Simulation summary

Within HSE06, ZnSnF6 (space group R-3, #148) is found to have a calculated electronic band gap of 6.4 eV.
Within r2SCAN, LiLu2Pt3 (space group P63/mmc) is found to have a theoretical density of 15.10 g/cm3, an E_coh per atom of 5.66 eV/atom and a total DOS at the Fermi energy of 0.28 per eV per atom.
La3Ni4 (space group Immm, #71) was studied in r2SCAN, where its formation energy from the elements equals -0.3 eV/atom.
Heusler Rh2MnSi was studied in r2SCAN, where its theoretical density equals 9.12 g/cm3, its E_coh per atom equals 5.44 eV/atom and its total DOS at the Fermi energy equals 0.271 per eV per atom.
Ru2NiAgAl4 (space group R-3m, #166) was studied in SevenNet-0 (machine-learned potential), where its formation energy from the elements equals -0.5 eV/atom.
ordered Li2Ge0.5Si0.5 (space group R3m, #160) was studied in r2SCAN, where its theoretical density equals 2.09 g/cm3, its energy relative to competing phases equals 35 meV per atom, its E_coh per atom equals 2.77 eV/atom and its total DOS at the Fermi energy equals 0.17 per eV per atom.
Within r2SCAN, Na3GdO3 (space group I4_132, #214) is found to have a maximum atomic magnetic moment μ_max of 6.86 μ_B, a μ_0M_s of 0.00 T and a lowest energy among non-FM spin configurations, referenced to FM of -2 meV per magnetic atom.
Within PW91, wurtzite ZnO is found to have a calculated lowest direct bandgap of 0.839 eV. In experiments on ZnO (P63mc), the band gap is 3.35 eV (hexagonal).
Within CHGNet 0.3.0 (machine-learned potential), tetragonal SrC2 (space group I4/mmm, #139) (-2% [110] uniaxial strain) is found to have an energy relative to the unstrained structure of 1.965 meV per atom and a σ (uniaxial, tension positive) of -1.792 GPa.
Within r2SCAN+U+rVV10, YCrO4 (space group I4_1/amd, #141) is found to have a maximum atomic magnetic moment μ_max of 0.80 μ_B, a μ_0M_s of 0.15 T and a lowest energy among non-FM spin configurations, referenced to FM of 5 meV per magnetic atom.
RbAsO2 (space group I-4, #82) was studied in PBEsol, where its cell volume per atom equals 21 Å^3/atom. When RbAsO2 (Pbcm) is measured, the volume is 19.13 Å³/atom (diffraction).
Within r2SCAN+rVV10, CsPdPtSe3 (space group C2/m) is found to have a formation energy from the elements of -0.8 eV/atom.
α-PbO2-type MnF2 (transition: Néel) was studied in r2SCAN+U fit to orders, where its Weiss temperature θ from a fit to spin-configuration energies equals -65 K, its width of the magnon spectrum from mapping the energies of magnetic orders onto a spin model equals 8 meV and its spin-wave speed c from a spin model fitted to the energies of magnetic orderings equals 2.7 km s⁻¹. In the lab, MnF2 (body-centred tetragonal, P42/mnm) shows a Curie-Weiss temperature of -82 K.
Within r2SCAN, the La3Mg3Ni2Zn (21-31) surface (space group P-62m, #189) (without spin polarization) is found to have a surface formation energy of 1.0 J/m2.
Within isotropic Eliashberg theory in PBEsol, Ti2H5 (space group R-3m) is found to have an isotropic Eliashberg Tc of 0.4 K.
CoNbCl6 (space group Fdd2, #43) was studied in PBE, where its theoretical density equals 2.73 g/cm3 and its E_coh per atom equals 3.64 eV/atom.
Within PBE, LaFe2P2 (space group I4/mmm, #139) is found to have a magnetic moment of 0.0 μB/atom.
A two-dimensional (2D) nanosheet of BN (space group P-6m2, #187) (number of layers: 4) was studied in rev-vdW-DF2, where its cleavage energy equals 0.4 J/m2.
Li2CdGeSe4 (space group Pmn2_1, #31) was studied in r2SCAN, where its calculated electronic band gap equals 2.0 eV. When Li2CdGeSe4 (orthorhombic) is measured, the band gap is 2.5 eV.
theta-Al2Cu (space group I4/mcm, #140) (under an applied pressure of 3 GPa) was studied in PET-OMAD-S (machine-learned potential), where its second-order elastic constant C44 equals 33.14 GPa, its ν_VRH equals 0.348, its polycrystalline P-wave velocity equals 6.026 km s⁻¹, its vt (polycrystal) equals 2.906 km s⁻¹ and its Debye characteristic temperature from elastic data equals 403.0 K. When Al2Cu (I4/mcm) at ambient pressure is measured, the Poisson's ratio is 0.34 and the Debye temperature is 402 K (single crystal, from elastic constants, pulse-echo-overlap elastic constants at 4.2 K).
Within PET-MAD-S 1.6 (machine-learned potential), ordered Cs0.5Rb0.5F (space group R-3m, #166) is found to have a B0 of 27 GPa.
In2GaPAs2 (space group I-4m2, #119) was studied in PBEsol, where its softest optical mode frequency at q = 0 (negative if unstable) equals 55.23 cm^-1.
Within r2SCAN+rVV10, Ni2ZnB2 (space group Cmmm, #65) is found to have a magnetic moment of 0.0 μB/atom.
Within r2SCAN, Au2MnAl (space group Fm-3m) is found to have a formation energy from the elements of -0.4 eV/atom.